[r2SCAN] ScMnRh2 (P4/mmm, tetragonal): magnetic moment = 1.12 μ_B/atom
[r2SCAN+rVV10] Sr7Nb6O21 (R-3, rhombohedral): magnetic moment = 0.00 μ_B/atom
[sX-LDA] RuAlCl6 (R-3m), -2% uniaxial strain along [0001] (remark: not the ground state): magnetic moment = 0.00 μ_B/atom
[r2SCAN] Rb5DyO4 (Pmmn) (remark: 4f moments left out): magnetic moment = 0.00 μ_B/atom
[HSE06] 1:2 ordered perovskite barium cobalt tantalate: magnetic moment = 0.20 μ_B/atom; vs experiment: saturation moment per atom = 0.1033 μB (hexagonal (trigonal) triple perovskite, powder, 2.1 K, magnetisation isotherm)
[r2SCAN+rVV10] Zn4In2Te5 (I41/amd): magnetic moment = 0.00 μ_B/atom
[r2SCAN+rVV10] La3NTe (Pnma, orthorhombic): magnetic moment = 0.00 μ_B/atom
[r2SCAN] Heusler MnCo2Si, +1.2% isotropic strain within the (001) plane: magnetic moment = 1.25 μ_B/atom; vs experiment: unstrained MnCo2Si (Heusler L2_1, Fm-3m): saturation moment per atom = 1.25 μB (low temperature magnetometry)
[r2SCAN] Hf5Ge3 (P63/mcm, hexagonal): magnetic moment = 0.00 μ_B/atom
[r2SCAN+U] MgFe2Mo2O8Cl2 (C2/m): magnetic moment = 0.00 μ_B/atom
[r2SCAN] Sr2CuF6 (Cmce, orthorhombic), +0.5% uniaxial strain parallel to [100]: magnetic moment = 0.11 μ_B/atom
[r2SCAN+U] BaLaFe2O6 (P4/mmm): magnetic moment = 0.00 μ_B/atom